Calculated properties

Crystal & Space group & measured & Theory & Remark & Result \\
\hline
KSb4O6Br & No. 191 & - & r²SCAN+rVV10 & - & density 4.46 g/cm^3; decomposition energy ΔEd (compound minus competing phases) 82 meV per atom; atomisation energy per atom 4.01 eV atom⁻¹ \\
CrSbTe & No. 31 & - & r²SCAN+rVV10 & - & density 6.69 g/cm^3; atomisation energy per atom 3.26 eV atom⁻¹; electronic density of states at the Fermi level N(EF) 0.095 per eV per atom \\
PdAu3Bi2 & R-3m & - & DFT (r2SCAN) & - & ΔHf -0.01 eV atom⁻¹ \\
TaVTe & P4/nmm & - & DFT-PBE & - & ΔHf -0.12 eV atom⁻¹ \\
Ca2ZnP2 & Pmmn & - & r²SCAN, with polar phonons by Feynman's polaron & - & Fröhlich polaron mass for electrons 0.353 mₑ \\
FeNi4Al3 & No. 229 & - & DFT (r2SCAN) & - & density 6.62 g/cm^3; decomposition energy ΔEd (compound minus competing phases) 27 meV per atom; atomisation energy per atom 4.77 eV atom⁻¹; electronic density of states at the Fermi level N(EF) 0.45 per eV per atom \\
Cu2ZnCl4 & No. 82 & - & hybrid DFT (HSE06) & - & computed bandgap 3.21 eV \\
Nb2TiCrN4 & P2/m & - & PET-OMat-S (machine-learned potential) & - & incompressibility 259 GPa \\
Mg(NO3)2 & No. 205 & formation enthalpy = -188.97 kcal/mol (298 K) & r²SCAN+rVV10 & - & ΔHf -0.99 eV atom⁻¹ \\
thiospinel CuFeCr4S8 & - & ordered moment = 3.06 μB (powder, for Fe, neutron diffraction); Fe0.5Cu0.5Cr2S4 (alloy, F-43m): saturation moment per atom = 0.4571 μB (4 K, SQUID magnetometry) & DFT-PBE & - & maximum local magnetic moment 3.08 Bohr magnetons; magnetisation μ0M 0.34 T; abs((N_↑ − N_↓)/(N_↑ + N_↓)) at EF 60 %; magnetic energy difference ΔE = E_other − EFM (lowest-energy other order) -133 meV per magnetic atom \\
CrSb3O6 & No. 160 & - & r²SCAN+U & - & volume 18.7 Å³ per atom \\
ordered Sc0.5Al0.5N & No. 156 & - & AM05 & without LO-TO splitting & highest phonon wavenumber at q = 0 (without LO–TO splitting) 662 cm⁻¹ \\